First-principles data

CoPt2Te6 (P-31m) was studied in r²SCAN+rVV10, where its exfoliation energy normalised by in-plane area equals 35.5 meV Å⁻², its per-atom exfoliation energy equals 161 meV/atom, its monolayer DOS at EF equals 0.24 per eV per atom, its work function W of the 2D sheet equals 5.05 eV and its vertical distance between the top and bottom atoms of a layer equals 2.88 angstrom.
Within r²SCAN with spin–orbit coupling, hole transport in YZnSn (P63/mmc, hexagonal) (remark: The undoped crystal's own electrons and holes change the coefficient by 10 μV/K or more up to 10²¹ per cm³ at 300 K, up to 10²¹ at 600 K and up to 10²¹ at 900 K, and the second set's often at heavier doping and lower temperature too. Those values, of which some even have their sign reversed, hang on the overlap, and on giving electrons and holes the same relaxation time. r2SCAN can close a real gap. HSE06 gives these bands no gap) is found to have a Seebeck coefficient at 600 K and a carrier concentration of 1e+18 cm⁻³ of -22 μV K⁻¹, a Seebeck coefficient at 600 K and a carrier concentration of 1e+19 cm⁻³ of -22 μV K⁻¹, a Seebeck coefficient at 600 K and a carrier concentration of 1e+20 cm⁻³ of -21 μV K⁻¹ and a Seebeck coefficient at 600 K and a carrier concentration of 1e+21 cm⁻³ of -6 μV K⁻¹.
Within r²SCAN+rVV10 with HSE06 band edges, the point defect Li_Cd in AgCuCdSiTe4 (I-4, tetragonal) (in the growth that favours it most) is found to have a formation energy (EF = Eg/2) of -0.06 eV.
Within r2SCAN meta-GGA, LaPtIn (P-62m, hexagonal) is found to have a compression modulus of 94 GPa.
PdNiGe2Si2 (R-3m, rhombohedral) (on the lattice of CoNiGe2Si2) was studied in GGA-PBEsol, where its lowest optical phonon frequency at Γ (imaginary shown as negative) equals 59.37 cm^-1.
Within TM, PtNb2S6 (C2/m, monoclinic) is found to have a DOS near EF (about ±0.2 eV) of 0.145 states/eV per atom.
Within GGA-PBEsol, the (001) SrCrO4 surface (I41/a, tetragonal) (6.1 Å film) is found to have a CBM depth below vacuum of 4.44 eV.
BI3 (P63/m, hexagonal) (at 4 GPa) was studied in HSE06+D3, where its calculated minimum vertical band gap equals 3.112 eV.
the (100) PdAu4Ag3 surface (I4/mmm, tetragonal) (4.0 Å film) was studied in HSE12s (remark: doubtful: it includes the strain energy of another functional's geometry), where its γ_surf equals 0.98 J m⁻².
Hg2Ge2AsP3 (C2, monoclinic) was studied in HSE06 with spin–orbit coupling, where its 300 K undoped thermopower along the axis of third-highest σ equals -679 μV K⁻¹, its 600 K undoped thermopower along the axis of third-highest σ equals -331 μV K⁻¹ and its 900 K undoped thermopower along the axis of third-highest σ equals -211 μV K⁻¹.
Ta2Te3 (C2/m) was studied in r²SCAN+rVV10, where its G-modulus equals 26 GPa and its elastic modulus equals 65 GPa.
Within r²SCAN+rVV10, amorphous Hf42Te58 oxide (remark: a learned potential made the glass) is found to have a glass-limit thermal conductivity at 300 K from Cahill's formula of 0.63 W/mK, a Cahill–Pohl κ_min(T → ∞) of 0.66 W/mK, a longitudinal speed of sound of 3.44 km s⁻¹ and a transverse sound velocity vt of 1.94 km s⁻¹.
Sr2SnSe5 (P21212, orthorhombic) was studied in r²SCAN, corrected for spin-orbit coupling, where its calculated direct band gap equals 1.37 eV.
Within r²SCAN+rVV10, C26H20B2Cl2N4O4 (P-1, triclinic) is found to have a me*[100] of 3.0 m_e.
Within G0W0@r²SCAN, Na2Ba4O5 (P-1) is found to have a calculated G₀W₀ quasiparticle band gap of 4.76 eV.
K2Ti(IO3)6 (R-3, rhombohedral) was studied in r2SCAN meta-GGA, where its highest phonon frequency ω_max equals 841 cm^-1, its average phonon frequency equals 332 cm^-1, its Debye temperature from the mean phonon frequency equals 638 K, its width of the widest forbidden frequency range between phonon bands equals 113 cm^-1, its zero-point vibrational energy (ZPVE) equals 61.8 meV/atom and its specific heat capacity at constant volume cV (T = 298 K) equals 0.448 kJ/(kg K).
CsCuSe (Cmcm) was studied in GGA-PBEsol (remark: doubtful), where its directional harmonic mean hole mass ⟨1/mh*⟩⁻¹ equals 1.260 m_e.
Bi_Si substitutional impurity at the NiSi2(110)∥Si(110) interface (0.8×10¹⁴ per cm²) was studied in r2SCAN meta-GGA (remark: an idealized interface; this method failed its lab check), where its E_seg (from bulk Si) equals -0.51 eV, its interfacial segregation energy relative to bulk NiSi2 equals -1.59 eV and its electron Schottky barrier height shift, doped minus undoped equals -0.06 eV.
Within r²SCAN+rVV10, KGaGeTe3 (Cmcm, orthorhombic) is found to have a density of states at the Fermi level with spin-orbit coupling of 0.02 per eV per atom.
Within r2SCAN meta-GGA, Hf3Ru3SiP2 (P-62m) is found to have an enthalpy of formation of -1.14 eV/atom.
The (01-12) surface of NdFe3(BO3)4 (R32) (ending in half a plane of O over FeB, half a plane of O and O) was studied in r²SCAN+U (remark: 4f moments left out), where its site-projected magnetic moment of the outermost Fe atoms equals 3.79 μ_B.
Within r2SCAN meta-GGA, HfCu4In (F-43m, cubic) is found to have a density of states at the Fermi level with spin-orbit coupling of 0.51 per eV per atom.
amorphous Co0.5Fe0.21Zr0.17Nb0.12 was studied in r2SCAN meta-GGA (remark: a learned potential made the glass), where its volumetric mass density equals 8.15 g/cc.
The point defect Ru_C in Si2(CN2)N2 (Aea2, orthorhombic) was studied in r²SCAN with HSE06 band edges, where its N_unpaired (q = -4) equals 0.00.
Within r2SCAN meta-GGA, Sc2CoZn (Cmcm) is found to have an optical dielectric constant (real part, 633 nm) of 5.6 and an optical dielectric constant (imaginary part, 633 nm) of 13.
Ra2CmMoO6 (I4/mmm) was studied in r²SCAN+U, where its Mo–O nearest-neighbor distance equals 1.92 angstrom, its shortest Cm–O bond length equals 2.31 angstrom and its Ra–O nearest-neighbor distance equals 3.04 angstrom.
Within r2SCAN meta-GGA, Ca2RhAu (P4/mmm, tetragonal) is found to have an absorptive part of the interband relative permittivity at 0.5 eV of 70, an absorptive part of the interband relative permittivity at 0.75 eV of 83, an absorptive part of the interband relative permittivity at 1 eV of 45, an absorptive part of the interband relative permittivity at 1.25 eV of 33, an absorptive part of the interband relative permittivity at 1.5 eV of 17 and an absorptive part of the interband relative permittivity at 2 eV of 10.
Si9O4N6 (P21, monoclinic) was studied in r2SCAN meta-GGA, where its G-modulus equals 84 GPa and its elastic modulus equals 203 GPa.
Within r²SCAN+rVV10, CuInZrTe4 (Pm) is found to have an enthalpy of formation of -0.58 eV/atom.
Within GGA-PBEsol, Nb5Pt (C2/m, monoclinic) is found to have a Debye temperature (elastic) of 323.8 K.
Within HSE06+BSE, rhombohedral LaAlO3 (+1.2% uniaxial strain along [1-100]) is found to have a n at 589 nm including e–h interaction of 2.155. When unstrained LaAlO3 (R-3c) is measured, the refractive index is 2 (at 1240 nm, spectroscopic ellipsometry).
Within HSE06 hybrid DFT, the point defect Ti_i in amorphous O-Hf (33.3 at.% Hf, balance O) (mean over sites) (remark: this method failed its lab check; a learned potential made the glass) is found to have a U_eff = E(q+1) + E(q−1) − 2E(q) at q = +3 of 1.09 eV, a U_eff = E(q+1) + E(q−1) − 2E(q) at q = +2 of 0.57 eV and a U_eff = E(q+1) + E(q−1) − 2E(q) at q = +1 of 0.25 eV.